First-principles data

- GeSb2Te4, sheet: HSE06 (remark: doubtful: the step to a band edge, which was taken from another method's bands, may not hold here) calculated band gap 0.97 eV
- KRhTe₂ (space group No. 166): r2SCAN calculated band gap 0.74 eV
- Ga₃AlP₄ (space group No. 115): PBE0 calculated band gap 2.96 eV
- YBiMn₂O₆ (space group No. 146): r2SCAN+U calculated band gap 0.26 eV
- Pt₂NiCu₉ (space group No. 123), (110)-plane biaxial strain: -3%, cell clamped out of plane: LDA calculated band gap 0.00 eV
- iron tetrafluoride (space group No. 109): HSE06 calculated band gap 3.70 eV
- Sc₂AgTiN₄ (space group No. 187), (0001)-plane biaxial strain: -1.5%, cell clamped out of plane: PBE calculated band gap 0.00 eV
- Ni₂BrCl₃ (space group No. 166): r2SCAN+U calculated band gap 2.58 eV
- BaSm2Te4 (space group Pnma): HSE06 (remark: 4f levels left out) calculated band gap 1.34 eV
- β-HgS (space group F-43m), on the lattice of CdS: PBE0 calculated band gap 1.19 eV; vs measured: HgS (F-43m): optical gap 0.54 eV (film, absorption edge from transmission and reflection)
- Na2CdZnF6 (space group P21/c): r2SCAN calculated band gap 4.52 eV
- niobium oxytrichloride (space group No. 44): HSE06 calculated band gap 3.77 eV
- Rb₂IBr (space group No. 123): PBEsol calculated band gap 3.92 eV
- CuFe3O6 (space group R-3): HSE06 calculated band gap 1.80 eV
- Zn₂FeOCl₅ (space group No. 25): r2SCAN+U+rVV10 calculated band gap 2.21 eV
- CaAu (space group No. 62): r2SCAN calculated band gap 0.00 eV
- thallium calcium chloride (space group No. 63): G0W0 with spin-orbit coupling calculated band gap 6.20 eV
- K₃Ag₃P₂ (space group No. 166): DD-r2SCANH with spin-orbit coupling calculated band gap 1.99 eV
- Sc2AlN3 (space group I4/mmm): LAK calculated band gap 0.89 eV
- NaZr₂S₃Cl₃ (space group No. 157): GW (G0W0@r2SCAN) calculated band gap 4.31 eV
- antiperovskite Sr3NSb (space group Pm-3m): HSE03 calculated band gap 0.74 eV; vs measured: band gap 1.15 eV (powder, diffuse reflectance)
- Ni₂MnSe₃ (space group No. 187): r2SCAN+rVV10 calculated band gap 0.45 eV
- Mg₂TeS (space group No. 8): rev-vdW-DF2 calculated band gap 2.46 eV
- MgTiH₄ (space group No. 123): HSE06 calculated band gap 0.19 eV